* C10H4CuN5O2 (P-1): r²SCAN+rVV10 density 1.91 g/cm³
* Rh6PdPt (C2/m): DFT-r2SCAN wavelength (dip in reflectance) 400 nm, reflectance (dip in reflectance) 75 %
* NiRhIr2 (C2/m): DFT-r2SCAN field gradient Vzz (Ni) 0.78 ×10²¹ V/m², quadrupole coupling size (Ni) 3.05 MHz, highest NQR line (Ni) 1.61 MHz, field gradient's asymmetry (Rh) 0.98
* 4H-ZnS, P_S center, site 2a at 0 0 0.19, in the growth that favours it most: r²SCAN with HSE06 band edges formation energy with Fermi level at valence band top (charge +3) 1.42 eV, formation energy with Fermi level at valence band top (charge +2) 0.99 eV, formation energy with Fermi level at valence band top (charge +1) 1.10 eV, formation energy with Fermi level at valence band top (charge 0) 1.34 eV, formation energy with Fermi level at valence band top (charge -1) 2.31 eV
* ordered In0.5Ga0.5 (P4/mmm), on the lattice of InSn: DFT-PBEsol density of states within about 0.2 eV of the Fermi level 0.498 states/eV per atom
* AlNb3(PO4)6 (R3), mobile holes (h⁺): HSE06 + spin-orbit coupling (remark: The holes are so heavy that they may hop rather than move in bands, which the calculation assumes) highest power factor over relaxation time (300 K) 6.1 ×10¹⁰ W/(m K² s), highest power factor over relaxation time (600 K) 7.0 ×10¹⁰ W/(m K² s), highest power factor over relaxation time (900 K) 6.5 ×10¹⁰ W/(m K² s)
* TaCo(10-10) surface (P6_3/mmc), 12.9 Å film: mBEEF calculated band gap 0.00 eV
* MgLaCu2 (P6_3/mmc): DFT-HSE06 density of states within about 0.2 eV of the Fermi level 0.629 states/eV per atom
* M'-YTaO4 (P2/c), F on O's site, site 4g at 0.25 0.08 0.6, in the growth that favours it most: r²SCAN with HSE06 band edges (remark: further charges may be stable) formation energy with Fermi level at valence band top (charge +1) -3.56 eV, formation energy with Fermi level at valence band top (charge 0) 0.89 eV
* ErNiC2 (Amm2): DFT-r2SCAN colour CIELAB (L*) 70, colour CIELAB (a*) 2, colour CIELAB (b*) 10, colour CIELAB (C*) 10
* Sr2BeSb2 (Cmc2_1): DFT-r2SCAN density 4.429 g/cm³, mean distance to the nearest neighbour 2.799 Å, lattice constant a 4.408 Å, lattice constant b 18.46 Å, lattice constant c 7.884 Å, mean distance from the Sb site to its first shell of neighbours 2.498 Å
* MgMnAu2 (P4/mmm): DFT-r2SCAN electrons per atom (filled shells, Mn 3d) 5.5, band centre from the Fermi level (filled shells, Mn 3d) -3.45 eV, electrons per atom (filled shells, Au 5d) 9.8, band centre from the Fermi level (filled shells, Au 5d) -5.12 eV
* Cs2NaWCl6 (Fm-3m): r²SCAN+U+rVV10 volume 27.8 Å³/atom
* Sc6GeP2Se3 (C2/m): DFT-r2SCAN electrons per atom (filled shells, P 3p) 4.1, band centre from the Fermi level (filled shells, P 3p) -3.51 eV, electrons per atom (filled shells, Se 4p) 4.8, band centre from the Fermi level (filled shells, Se 4p) -4.63 eV
* Y3Au4Sn4 (Immm): DFT-r2SCAN unscreened plasma energy of free electrons 2.88 eV, least unscreened plasma energy over polarisations 2.07 eV, lowest plasmon 12.59 eV, sunlight absorbed by an opaque piece 45 %, daylight through a 10 nm film 21 %, width of hyperbolic range 0.00 eV
* In5As3Sb2 (Imm2): DFT-r2SCAN lowest optical phonon at the zone centre (negative if imaginary) 38.06 cm⁻¹, mean lattice thermal conductivity at 300 K 10.87 W/(m K), mean lattice thermal conductivity at 300 K with a single isotope of each element 10.90 W/(m K)
* SrZn2 (P63/mmc): DFT-r2SCAN shear modulus 22.9 GPa, Young's modulus 57.9 GPa, Poisson ratio 0.26, density 5.44 g/cm³, hydrostatic bulk modulus 40.0 GPa, universal anisotropy index 0.30
* MnZnGa (Cmcm): DFT-r2SCAN quadrupole coupling size (Zn) 2.84 MHz, highest NQR line (Zn) 0.843 MHz, field gradient Vzz (Ga) 1.03 ×10²¹ V/m², field gradient's asymmetry (Ga) 0.16, quadrupole coupling size (Ga) 4.26 MHz, highest NQR line (Ga) 2.14 MHz
* Ca5Au3 (I4/mcm): DFT-r2SCAN volume 27.8 Å³/atom; vs experiment: volume = 27.83 Å³/atom (diffraction)
* SrVO3 (P4/mbm): r²SCAN+U mean electron mass 0.79 m_e
* YMgCuP2 (P3m1): r²SCAN + spin-orbit coupling (remark: The undoped crystal's own electrons and holes change the coefficient by 10 μV/K or more up to 10¹⁹ per cm³ at 600 K and up to 10¹⁹ at 900 K, and the second set's often at heavier doping and lower temperature too. Those values hang on the gap, and on giving electrons and holes the same relaxation time. r2SCAN usually makes a gap too narrow. HSE06 gives these bands a gap of 0.77 eV) undoped Seebeck coefficient (a, 300 K) 195 μV/K, undoped Seebeck coefficient (a, 600 K) 97 μV/K, undoped Seebeck coefficient (a, 900 K) 50 μV/K, undoped Seebeck coefficient (c, 300 K) -286 μV/K, undoped Seebeck coefficient (c, 600 K) -149 μV/K, undoped Seebeck coefficient (c, 900 K) -90 μV/K
* FeIn2TeSe3 (P1): DFT-HSE06 calculated band gap 1.99 eV
* Rb2BaCr2O8 (R-3m): r²SCAN+U volume 16.6 Å³/atom
* Na3Ba3Sb2Bi (P-62m): PET-OMAD-S (machine-learned potential) volume 34.6 Å³/atom